1. cubic ScTiAl4 in F-43m: DFT (r2SCAN) color coordinate L* 82, a* value -2, b* value 6, colour coordinate C* (CIELAB) 6
2. orthorhombic RbInSe in Cmcm, +2% uniaxial strain along [010]: DFT (r2SCAN) lattice constant a 4.102 Å, length of lattice vector b 18.73 Å, cell parameter along the c axis 5.355 Å, ρ_calc 4.509 g/cm^3, average distance from each atom to its closest neighbor 3.003 Å, d_min(Rb–first shell) 3.464 Å
3. orthorhombic CaTa2O6: DFT (r2SCAN) elastic tensor component C44 72.1 GPa, elastic tensor component C55 90.8 GPa, elastic tensor component C66 65.2 GPa
4. monoclinic Y6AsTe2Se3 in C2/m: r²SCAN+rVV10 elastic tensor component C11 124 GPa, elastic tensor component C12 42.0 GPa, elastic tensor component C13 59.1 GPa, elastic tensor component C22 122 GPa, elastic tensor component C23 58.4 GPa, elastic tensor component C33 114 GPa
5. Ru3Rh2CoAl6 in Immm: N12 calculated energy band gap 0.00 eV
6. orthorhombic TaNiP in Pnma: DFT (r2SCAN) average interband contribution to Im(ε) in the 800–2500 nm range 41
7. tetragonal HfTiW4N2 in P4mm, 1 + 1 superlattice: rev-vdW-DF2 (remark: doubtful: it includes the strain energy of another functional's geometry) heat of formation -0.86 eV per atom
8. triclinic BiNbF10 in P-1: r²SCAN+rVV10 shifted to the HSE06 gap long-wavelength index of refraction 1.59, ion-clamped dielectric constant 2.53, refractive index at 589 nm 1.61, long-wavelength Δn 0.066, double refraction for 589 nm light 0.070, Abbe number 39
9. orthorhombic BaLaSi2 in Cmcm: DFT (r2SCAN) first-neighbor distance r(Si–Si) 2.43 Å, shortest La–Si bond length 3.20 Å, shortest Ba–Si bond length 3.44 Å
10. tetragonal ordered In0.5Al0.5F2 in P4/mmm: hybrid DFT (HSE06) calculated minimum direct energy gap 4.14 eV, calculated E_g^SOC 3.90 eV
11. monoclinic FePb2Sb in C2/m: r²SCAN+rVV10 (remark: the magnetic order is undecided) net magnetic moment μ 0.69 Bohr magnetons per atom
12. rhombohedral CaBiO3 in R3, at 600 K: DFT (r2SCAN) lattice contribution to the thermal conductivity along a within one grain of size 100 nm 1.6 W m⁻¹ K⁻¹, grain-interior phonon thermal conductivity parallel to b at 100 nm grain size 1.6 W m⁻¹ K⁻¹, lattice thermal conductivity along the c axis within a single 100 nm grain 1.5 W m⁻¹ K⁻¹
13. hexagonal TiCrNi6 in P-6m2: DFT (r2SCAN) bulk modulus B 204 GPa
14. vacancy-ordered double perovskite Cs2PtI6: hybrid DFT (HSE06) calculated minimum direct energy gap 1.18 eV, calculated E_g^SOC 1.04 eV, calculated min. direct gap (incl. SOC) 1.22 eV; vs lab value: optical gap = 1.3 eV (powder, UV-vis-NIR with integrating sphere)
15. Ca4DyO(BO3)3 in Cm: DFT (r2SCAN) occupation n_5d per Dy atom 1.2, occupied Dy 5d band centre relative to the VBM -2.33 eV, occupation n_2p per B atom 1.1, occupied B 2p band centre relative to the VBM -4.13 eV, occupation n_2p per O atom 5.1, occupied O 2p band centre relative to the VBM -2.28 eV
16. orthorhombic LaNi3B in Imma: DFT (r2SCAN) shear modulus of elasticity 51 GPa, Young's modulus of elasticity 135 GPa
17. monoclinic Sc2S3 in C2/m, holes in the valence band: r²SCAN with spin–orbit coupling peak thermoelectric power factor per relaxation time at 300 K 8.1 ×10¹⁰ W/(m K² s), peak thermoelectric power factor per relaxation time at 600 K 26 ×10¹⁰ W/(m K² s), peak thermoelectric power factor per relaxation time at 900 K 47 ×10¹⁰ W/(m K² s)
18. tetragonal Ga3P2Sb in P-4m2: DFT (r2SCAN) mean atomic volume 22.9 Å³ per atom
19. hexagonal BaPd3Sn2 in P6/mmm: DFT (r2SCAN) Fermi-level DOS projected onto Ba 5d orbitals (per eV per Ba atom) 1.23, Fermi-level DOS projected onto Pd 4d orbitals (per eV per Pd atom) 0.23, Fermi-level DOS projected onto Sn 5s orbitals (per eV per Sn atom) 0.094, Fermi-level DOS projected onto Sn 5p orbitals (per eV per Sn atom) 0.51
20. Ti5NbIr2 in P-4m2: DFT (r2SCAN) bulk modulus B 186 GPa
21. tetragonal Gd2Zn2In in P4/mbm: MACE-MPA-0 (machine-learned potential) bulk modulus B 58 GPa
22. hexagonal BaPdCu in P-6m2: DFT (r2SCAN) heat of formation -0.33 eV per atom
23. monoclinic RbAg2HfF8 in C2/m: DFT (r2SCAN) electron effective mass m* 15.00 mₑ
24. LuInS3 in Cmc21: MACE-MPA-0+D3(BJ) (machine-learned potential) heat of formation -1.40 eV per atom